First-principles data

With r2SCAN+rVV10, we obtain for monoclinic K3Bi2NpTe6 [C2/m, No. 12] a magnetization M of 0.00 μB per atom.

With r2SCAN+rVV10, we obtain for tetragonal Y2Sc2BiSb [I4mm, No. 107] a DOS(EF) of 0.79 per eV per atom.

With r2SCAN+rVV10, we obtain for TaSiSe [P4/nmm] a maximum ρλ over the transport axes of 85.4 ×10⁻¹⁶ Ω m².

With AM05, we obtain for orthorhombic Pb2Zn3S2Se3 [Imm2, No. 44] a ΔHf of -0.49 eV/atom.

Calculations on CrCl3 [C2/m] with r2SCAN+U+rVV10 yield a me* (8° from [101]) of 2.5 m_0, an electron effective mass me* along the b direction of 7.7 m_0 and a me* (9° from [10−1]) of 8.4 m_0.

With r2SCAN, we obtain for orthorhombic Mo2IrCo5 [Amm2, No. 38] a maximum distance from Mo to its first-shell neighbors of 2.670 angstrom.

With r2SCAN+U, we obtain for rhombohedral CoMoF6 [R-3, No. 148] a magnetization of 0.11 T.

Calculations on an AgCuS(010) [Cmcm]/GaP(110) [F-43m] stack with r2SCAN+rVV10 yield a work of separation per unit area of 1.03 J/m2, a shortest interatomic distance across the interface of 2.21 angstrom and a dipole-induced potential shift at the interface of 0.59 eV.

With r2SCAN, intrinsic part, bands filled at 300 K, we obtain for orthorhombic NaPd2Tl3 [Cmcm, No. 63] a SHC for spin along the spin-current direction (r2SCAN) of 214 ħ/e S/cm and an intrinsic spin Hall conductivity calculated with r²SCAN of 476 ħ/e S/cm.

Calculations on triclinic C14H13BrN2O2S [P-1, No. 2] with r2SCAN+rVV10 yield an electron effective mass mn* (density of states) of 6.0 m_0, an effective density of states in the conduction band at 300 K of 3.7e+20 cm⁻³, an energy difference between the first and second conduction bands of 0.04 eV, a mh of 10 m_0, a hole DOS effective mass of 9.3 m_0 and an effective density of states at the valence band edge at 300 K of 7.1e+20 cm⁻³.

Calculations on Sn4O(PO4)2 [P21/c] with r2SCAN yield a mean Bader atomic volume of tin of 24.5 Å³, a mean Bader atomic volume of phosphorus of 2.8 Å³ and a mean Bader atomic volume of oxygen of 15.6 Å³.

With PBEsol, we obtain for In substituting for Al (site 3 of 4) in GaAl4P2As3 [Cm] (1 in 12) a substitution energy of 0.64 eV.

With r2SCAN, we obtain for AgAlS2 [P3m1] a calculated minimum vertical gap between the valence and conduction bands of 2.40 eV. In the lab, AgAlS2 (I-42d) shows a band gap of 3.13 eV (single crystal, room-temperature gap).

With r2SCAN, we obtain for tetragonal NaTiHg [P4/nmm, No. 129] a maximum local magnetic moment of 0.83 μ_B, a magnetization of 0.00 T, a modulus of the electron spin polarization P(EF) of 0.00 % and an energetic preference for ferromagnetism over the lowest-lying alternative ordering of -33 meV per magnetic atom.

With r2SCAN, we obtain for orthorhombic Sm3Rh [Pnma, No. 62] a Sm 5d partial density of states at the Fermi level per eV per Sm atom of 1.00 and a Rh 4d partial density of states at the Fermi level per eV per Rh atom of 0.27.

Calculations on rhombohedral TlBiS2 [R-3m, No. 166] with r2SCAN+rVV10, corrected for spin-orbit coupling yield a ΔHf of -0.38 eV/atom.

With r2SCAN, we obtain for Na6CaO4 [P63mc] a calculated energy gap of 2.79 eV.

With r2SCAN, we obtain for trigonal Ra3HfSn2O9 [P-3m1, No. 164] a conduction-band effective mass of 0.30 m_0.

Calculations on tetragonal ZrMnRh4Zn2 [P4/mmm, No. 123] with r2SCAN with spin–orbit coupling yield an orbital moment μL of Rh for b-axis magnetisation of -0.013 μ_B and a μ_orb of Rh (spins ∥ a) of 0.002 μ_B.

With PBEsol+DMFT, we obtain for monoclinic Fe2P2O7 [C2/m, No. 12] a largest lasting magnetic moment of any d shell in the paramagnetic regime of 3.868 μ_B and a largest instantaneous d-shell magnetic moment of 3.885 μ_B.

With BEEF-vdW, we obtain for monoclinic RhPoBr [C2/m, No. 12] (remark: without LO-TO splitting) a highest phonon wavenumber at q = 0 (without LO–TO splitting) of 200 cm-1.

With HSEsol, we obtain for MoW2S8 [P-3m1] a calculated energy gap of 0.00 eV.

With r2SCAN+D3(BJ), we obtain for rhombohedral Bi (remark: doubtful: the k-mesh, or the interpolation on it, may be too coarse) a density of electronic states g(E) within roughly 0.2 eV on either side of the Fermi level of 0.070 states/eV per atom.

With r2SCAN, we obtain for orthorhombic Sc3ZnIn [Cmcm, No. 63] a stiffness coefficient c11 of 139 GPa, a stiffness coefficient c12 of 59.0 GPa, a stiffness coefficient c13 of 15.6 GPa, a stiffness coefficient c22 of 96.6 GPa, a stiffness coefficient c23 of 58.8 GPa and a stiffness coefficient c33 of 140 GPa.

With BLYP, we obtain for Si2ON2 [Cmc21] a length of lattice vector a of 8.989 angstrom, a cell length b of 5.581 angstrom and a unit cell dimension c of 4.931 angstrom. As measured, it has a = 8.872, b = 5.492, c = 4.849 Å (diffraction, on the paper's own axes).

Calculations on orthorhombic SnGePb6 [Pmm2, No. 25] (at 0.5 GPa) with OFR2 yield a density of electronic states g(E) within roughly 0.2 eV on either side of the Fermi level of 0.266 states/eV per atom.

Calculations on AgCd2InSe4 [I-42m] with Boltzmann equation in r2SCAN yield an off-diagonal share of the lattice thermal conductivity at 300 K from r2SCAN Boltzmann transport of 5.59 %, a highest-to-lowest directional ratio of lattice thermal conductivity κl at 300 K obtained by solving the BTE with r2SCAN force constants of 1.08, a lattice thermal conductivity along the least conductive direction at 300 K (BTE, r2SCAN) of 1.88 W/mK, a mean relative phonon linewidth at 300 K (BTE, r2SCAN) of 3.88 %, an average lattice thermal conductivity at 300 K from the Boltzmann transport equation with r2SCAN of 1.93 W/mK and a direction-averaged κL (r2SCAN, 300 K, 20 nm grains) of 0.745 W/mK.

With r2SCAN, we obtain for tetragonal Sr2Ir4Sn3Ge [P-4m2, No. 115] a number of 4s electrons per germanium atom in filled states of 1.5, an EF-referenced center of mass of the occupied Ge 4s partial DOS of -8.90 eV, a number of 4p electrons per germanium atom in filled states of 2.8 and an EF-referenced center of mass of the occupied Ge 4p partial DOS of -3.61 eV.

With optB88-vdW, we obtain for rhombohedral YZrAs2 [R-3m, No. 166] (on the lattice of YZrP2) a density of electronic states g(E) within roughly 0.2 eV on either side of the Fermi level of 0.404 states/eV per atom and a mean magnitude of the group velocity on the Fermi surface of 6.051 10⁵ m/s.

Calculations on orthorhombic ZnAl2SiN4 [Imma, No. 74] with r2SCAN yield a density ρ of 3.94 g/cc, an E_hull (compound itself excluded from the hull) of 77 meV/atom and a cohesive energy of the solid of 5.28 eV/atom.

With SevenNet-0 (machine-learned potential), we obtain for rhombohedral Pb3Sn2S3Se2 [R3m, No. 160] a lowest zone-center optical phonon frequency (negative if imaginary) of -41.17 cm-1.

Calculations on hexagonal Ag3Al [P-6m2, No. 187] with PBEsol yield a density of electronic states g(E) within roughly 0.2 eV on either side of the Fermi level of 0.213 states/eV per atom, a mean magnitude of the group velocity on the Fermi surface of 10.48 10⁵ m/s, a VRH shear modulus G of 39.58 GPa, a VRH Young's modulus of 106.4 GPa, a C11 of 161.4 GPa and a C12 of 86.00 GPa.